Computed values

PET-OMAD-S+D3(BJ) (machine-learned potential) run on SO3 (space group P21/c), +2% biaxial strain in the (010) plane (remark: without LO-TO splitting) finished: top zone-centre optical mode = 1483 cm-1
MACE-MPA-0 (machine-learned potential) run on In2MnZnF6 (space group Fm-3m), -1% biaxial strain in the (110) plane (remark: without LO-TO splitting) finished: top zone-centre optical mode = 430 cm-1
PET-OMat-S (machine-learned potential) run on Co4SnGe (space group Pmc21) (remark: without LO-TO splitting) finished: top zone-centre optical mode = 277 cm-1
MACE-MPA-0 (machine-learned potential) run on ordered Cd₀.₅Mg₀.₅Te (space group Pmm2, no. 25) (remark: without LO-TO splitting) finished: top zone-centre optical mode = 245 cm-1
B3LYP run on lithium fluoride (space group Fm3̄m, no. 225) (remark: without LO-TO splitting) finished: top zone-centre optical mode = 270 cm-1; vs expt.: highest zone-centre phonon = 305.2 cm⁻¹
r2SCAN run on ludlamite H₈Fe₃P₂O₁₂ (remark: without LO-TO splitting) finished: top zone-centre optical mode = 3407 cm-1
GFN1-xTB (tight binding) run on ordered Sn₀.₆Ge₀.₂Si₀.₂ (space group R3m, no. 160) (remark: without LO-TO splitting) finished: top zone-centre optical mode = 377 cm-1
PBEsol run on Pb₃Sn₃SeS₅ (space group Cm, no. 8) (remark: without LO-TO splitting) finished: top zone-centre optical mode = 224 cm-1
PBEsol run on ordered Mg₀.₅Cd₁.₅Pd (space group P6/mmm, no. 191) (remark: without LO-TO splitting) finished: top zone-centre optical mode = 250 cm-1
HSE06 run on Ag2InAlTe2Se2 (space group P1) (remark: without LO-TO splitting) finished: top zone-centre optical mode = 342 cm-1
r2SCAN run on Pb₃HgSTe₃ (space group Amm2, no. 38) (remark: without LO-TO splitting) finished: top zone-centre optical mode = 198 cm-1
r2SCAN run on Rh5Zn (space group P4/mmm), +1.6% biaxial strain in the (001) plane (remark: without LO-TO splitting) finished: top zone-centre optical mode = 234 cm-1
PBEsol run on MnPt₄Li₃ (space group Pmmm, no. 47) (remark: without LO-TO splitting) finished: top zone-centre optical mode = 433 cm-1
PBEsol run on rock-salt hafnium nitride (remark: without LO-TO splitting) finished: top zone-centre optical mode = 512 cm-1
PBEsol run on MnNi₅Zn₆ (space group Immm, no. 71) (remark: without LO-TO splitting) finished: top zone-centre optical mode = 270 cm-1
SevenNet-0 (machine-learned potential) run on Hf₃VO₈ (space group P4̄m2, no. 115) (remark: without LO-TO splitting) finished: top zone-centre optical mode = 656 cm-1
r2SCAN run on BiCd₄O(BO₃)₃ (space group Cm, no. 8) (remark: has imaginary modes; without LO-TO splitting) finished: top zone-centre optical mode = 1341 cm-1
PBEsol run on LaNiGe (space group P4/nmm, no. 129) (remark: without LO-TO splitting) finished: top zone-centre optical mode = 218 cm-1
CHGNet 0.3.0 (machine-learned potential) run on SrCu2O3 (space group Cmmm) (remark: without LO-TO splitting) finished: top zone-centre optical mode = 500 cm-1
r²SCAN+U run on Sr₄CoO₆ (space group R3̄c, no. 167) (remark: without LO-TO splitting) finished: top zone-centre optical mode = 520 cm-1
r2SCAN run on CuMg(SeO4)2 (space group P21/c) (remark: without LO-TO splitting) finished: top zone-centre optical mode = 942 cm-1
CHGNet 0.3.0 (machine-learned potential) run on cobalt digermanide (space group Cmce, no. 64), +5.4% [001]/[100] shear strain (remark: without LO-TO splitting) finished: top zone-centre optical mode = 176 cm-1
LDA run on Al2Se5 (space group C2/m), -3% uniaxial strain along [010], other dimensions held (remark: without LO-TO splitting) finished: top zone-centre optical mode = 453 cm-1
r2SCAN run on lanthanum(III) molybdate (space group C2/c, no. 15) (remark: without LO-TO splitting) finished: top zone-centre optical mode = 930 cm-1